Calculated properties

Task: estimate the r2SCAN+rVV10 result for Cu₃SiTe [#13].
Answer: V/N 16.7 Å³ per atom

Experiment gives KH2PO2 (C2/c) a volume of 14.32 Å³/atom (296 K, diffraction).
Task: estimate the DFT-r2SCAN result for potassium hypophosphite [#15].
Answer: V/N 14.1 Å³ per atom

Q: What does DFT-r2SCAN give for YScCu₂Ge₂ [#164]?
A: The V/N is 17.7 Å³ per atom.

Q: What does PET-OMat-S (machine-learned potential) give for CoNi3Cu2 [P3m1]?
A: The V/N is 11.1 Å³ per atom.

Task: estimate the rev-vdW-DF2 result for Ti₅S₄Se₆ [#8] (Cm ordered phase, 50% dissimilar pairs).
Answer: V/N 20.4 Å³ per atom

Task: estimate the DFT-HSE06 result for BaZnIn₃ [#119].
Answer: V/N 28.2 Å³ per atom

In the lab, Cu3Sn (Cmcm) shows a volume of 14.27 Å³/atom (293 K, diffraction).
Task: estimate the SCAN result for long-period superstructure ε-Cu₃Sn.
Answer: V/N 13.9 Å³ per atom

Q: What does MS1 give for V2Co [I4/mcm]?
A: The V/N is 12.4 Å³ per atom.

Q: What does DFT-r2SCAN give for Pd₃AgHg₂ [#65]?
A: The V/N is 17.0 Å³ per atom.

Task: estimate the DFT (LDA) result for ScOs₂ [#227].
Answer: V/N 16.0 Å³ per atom

Task: estimate the r2SCAN-L result for GaAlB₂N₄ [#6] (+1.5% (010) biaxial strain).
Answer: V/N 8.5 Å³ per atom

Task: estimate the DFT-r2SCAN result for Ca₂LaAu [#62].
Answer: V/N 33.3 Å³ per atom

Q: What does vdW-DF-cx give for CaSnS₂ [#129] (P21/m starting geometry)?
A: The V/N is 23.9 Å³ per atom.

Task: estimate the SevenNet-0 (machine-learned potential) result for SrAg₂Ga [#166] (uniaxial strain ε = +1.6% along [11̄00]).
Answer: V/N 25.1 Å³ per atom

Task: estimate the CAM-B3LYP result for AgZnCdAlS₄ [#82].
Answer: V/N 22.1 Å³ per atom

Task: estimate the r2SCAN+rVV10 result for Rh(SH)S [R3m].
Answer: V/N 16.1 Å³ per atom

Task: estimate the DFT-r2SCAN result for SmPd2Si [Pnma].
Answer: V/N 18.1 Å³ per atom

Task: estimate the DFT-r2SCAN result for LiMg₂AlS₄ [#31].
Answer: V/N 21.3 Å³ per atom

Task: estimate the DFT-r2SCAN result for La₅Co₁₂Al₅₄ [#191].
Answer: V/N 17.3 Å³ per atom

Task: estimate the DFT-r2SCAN result for Ce2Mg2Zn15 [R-3m].
Answer: V/N 16.6 Å³ per atom

As measured, Zr2Fe (I4/mcm) has a volume of 19.01 Å³/atom (diffraction).
Task: estimate the DFT-r2SCAN result for Zr2Fe [Pnma].
Answer: V/N 19.1 Å³ per atom

When MnSe (Fm-3m) is measured, the volume is 20.66 Å³/atom (diffraction).
Q: What does AM05 give for rock-salt manganese selenide (remark: not the ground state)?
A: The V/N is 18.6 Å³ per atom.

Q: What does r2SCAN+rVV10 give for C₁₂H₁₂CuN₂O₇S [#2]?
A: The V/N is 9.4 Å³ per atom.

Task: estimate the r2SCAN+rVV10 result for BaLaCuTe₂Se [#63].
Answer: V/N 30.7 Å³ per atom

When CsPbBr3 (Pnma) is measured, the volume is 39.66 Å³/atom (293 K, diffraction).
Task: estimate the PET-MAD-S 1.6 (machine-learned potential) result for CsPbBr3 [Cmcm].
Answer: V/N 38.9 Å³ per atom

In the lab, ScZn (Pm-3m) shows a volume of 18.80 Å³/atom (diffraction).
Task: estimate the DFT-r2SCAN result for B2 ScZn [Pm-3m].
Answer: V/N 18.5 Å³ per atom

Measurements on Ga2Se3 (Cc) find a volume of 24.56 Å³/atom (diffraction).
Q: What does DFT-r2SCAN give for monoclinic gallium(III) selenide?
A: The V/N is 25.2 Å³ per atom.

Q: What does r2SCAN+rVV10 give for IrSF [#160]?
A: The V/N is 15.7 Å³ per atom.

In experiments on InTaO4 (P2/c), the volume is 11.98 Å³/atom (diffraction).
Task: estimate the SevenNet-l3i5 (machine-learned potential) result for wolframite indium tantalate.
Answer: V/N 12.5 Å³ per atom

Experimentally, Cs2S2O6 (P63mc) has a volume of 20.19 Å³/atom (diffraction).
Q: What does r2SCAN+rVV10 give for Cs2S2O6 [P63mc]?
A: The V/N is 19.2 Å³ per atom.

Q: What does DFT-r2SCAN give for Ta₃Nb₂B₆ [#65]?
A: The V/N is 10.7 Å³ per atom.

Task: estimate the r2SCAN+rVV10 result for Pb₅SeS₄ [#12].
Answer: V/N 26.8 Å³ per atom